First-principles data

When Ce2AuP3 (Pnma) is calculated with DFT-HSE06, the calculated band gap is 0.0 eV.
We ran DFT-r2SCAN on ordered Ti₃Ga₀.₂₅Al₀.₇₅ (Pmmm, no. 47) and found that its calculated band gap is 0.0 eV.
When (H₃O)NO₃ (Pna2₁, no. 33) is calculated with DFT-HSE06, the calculated band gap is 5.9 eV.
When CdZnCo₂F₈ (Cmmm, no. 65) is calculated with DFT-HSE06, the calculated band gap is 4.2 eV.
We ran HISS+SOC on Cd3Be2Se4Te (Imm2) and found that its calculated band gap is 1.9 eV.
When ordered W₀.₂₅Mo₀.₇₅ (C2/m, no. 12) is calculated with DFT (LDA), the calculated band gap is 0.0 eV.
When Y₄GeO₈ (Pnma, no. 62) is calculated with DFT-HSE06, the calculated band gap is 5.0 eV.
We ran DFT-HSE06 on K₃In₂Br₅ (I4/mmm, no. 139) (under +1.12% shear between [110] and [001]) and found that its calculated band gap is 2.5 eV.
We ran r2SCAN+rVV10 on La₃IrSe₂ (Fddd, no. 70) and found that its calculated band gap is 0.0 eV.
We ran DFT-HSE06 on KFeCrS₃ (P2₁/m, no. 11) and found that its calculated band gap is 0.0 eV.
We ran DFT-HSE06 on Zn₃HgS₂Se₂ (R3m, no. 160) and found that its calculated band gap is 1.7 eV.
We ran DFT-HSE06 on Rb2CuCl4·2H2O (P42/mnm) and found that its calculated band gap is 3.4 eV.
When PdCu (Pmmn, no. 59) is calculated with r2SCAN+rVV10, the calculated band gap is 0.0 eV. In the lab, PdCu (Pm-3m) shows a band gap of 0 eV (metallic, no gap).
When NbSn₂Se₂S₄ (C2/m, no. 12) (under biaxial strain of +0.75% in the (001) plane) is calculated with HSE06+D3(BJ), the calculated band gap is 0.0 eV.
When Cu₅CoGa₂S₈ (I-4m2, no. 119) is calculated with DFT-r2SCAN, the calculated band gap is 0.0 eV.
When Na₂PbBr₄ (C2/m, no. 12) is calculated with r2SCAN+rVV10, the calculated band gap is 3.3 eV.
We ran HSE06+D3(BJ) on delta-Sb₂Te (-1.5% strain applied along the [11-20] axis) and found that its calculated band gap is 0.0 eV.
We ran PBEsol+DMFT on a (001)-oriented surface of MnGeO₃ (C2/c, no. 15) (d_slab = 5.2 Å) (remark: not the ground state) and found that its calculated band gap is 3.4 eV.
We ran DD-r2SCANH+SOC on BiAlF6 (R-3) (at 4 GPa) and found that its calculated band gap is 8.4 eV.
When H₃BOF₄ (P-1, no. 2) is calculated with DD-r2SCANH, the calculated band gap is 14.8 eV.
When AuSO₄ (P-1, no. 2) is calculated with DFT-HSE06, the calculated band gap is 1.2 eV.
We ran DFT-HSE06 on C₂H₈NO₅P (P2₁/c, no. 14) and found that its calculated band gap is 7.0 eV.
We ran DFT-HSE06 on AgIn5Te8 (F-43m) and found that its calculated band gap is 0.0 eV. Measurements on AgIn5Te8 (alloy, I-42m) find a band gap of 0.99 eV (UV-vis absorption).
We ran DFT-r2SCAN on CaPd₂Au (R-3m, no. 166) and found that its calculated band gap is 0.0 eV.